First-principles data

Formula & Symmetry & Method & Remark & Result & experiment \\
\hline
SrCdSbH & P3m1 & PBEsol & doubtful & average electronic part of the relative permittivity 11.80; polarization-averaged long-wavelength refractive index 3.435 & - \\
BeCuAlSe3 & Cm & PBEsol & doubtful & average electronic part of the relative permittivity 7.492; polarization-averaged long-wavelength refractive index 2.737 & - \\
CsNa$_{2}$AsSe$_{4}$ & I$\bar{4}$2m & PBEsol & doubtful & average electronic part of the relative permittivity 4.734; polarization-averaged long-wavelength refractive index 2.176 & - \\
Pb$_{5}$SeTe$_{4}$ & C2/m & PBEsol & doubtful & average electronic part of the relative permittivity 28.98; polarization-averaged long-wavelength refractive index 5.383 & - \\
Sr$_{2}$LuSbO$_{6}$ & C2/m & r²SCAN+D3(BJ)-ATM & - & average electronic part of the relative permittivity 3.765; polarization-averaged long-wavelength refractive index 1.940 & - \\
Ba$_{2}$HFCl$_{2}$ & P$\bar{4}$m2 & LDA & - & average electronic part of the relative permittivity 3.393; polarization-averaged long-wavelength refractive index 1.842; birefringence (n$_{e}$ − n$_{o}$) -0.004 & - \\
MgHfF$_{6}$ & C2/m & r2SCAN & doubtful: the cell's symmetry or starting geometry may have kept it from a lower structure & average electronic part of the relative permittivity 1.931 & - \\
LiNbO3-type ZnGeO3 & R3c & N12 & - & average electronic part of the relative permittivity 4.433; polarization-averaged long-wavelength refractive index 2.105; birefringence (n$_{e}$ − n$_{o}$) -0.017 & - \\
Sr$_{2}$La$_{2}$O$_{2}$S$_{3}$ & C2/m & r²SCAN+D3(BJ)-ATM & - & average electronic part of the relative permittivity 4.308; polarization-averaged long-wavelength refractive index 2.076 & - \\
Rb$_{3}$K$_{3}$Hg$_{3}$Te$_{2}$Se & Imm2 & r²SCAN+D4 & - & average electronic part of the relative permittivity 5.666; polarization-averaged long-wavelength refractive index 2.380 & - \\
GeO2 & I-42d & r²SCAN+D3(BJ) & - & average electronic part of the relative permittivity 2.654; polarization-averaged long-wavelength refractive index 1.629; birefringence (n$_{e}$ − n$_{o}$) 0.011 & GeO2 (P42/mnm): electronic permittivity = 4.4 (along c); GeO2 (amorphous): refractive index = 1.608 (at 589 nm, 293 K); GeO2 (hexagonal, P3121): size of the birefringence = 0.04 \\
RhScAl$_{2}$S$_{6}$ & R$\bar{3}$ & PBEsol & - & average electronic part of the relative permittivity 11.90; polarization-averaged long-wavelength refractive index 3.449 & - \\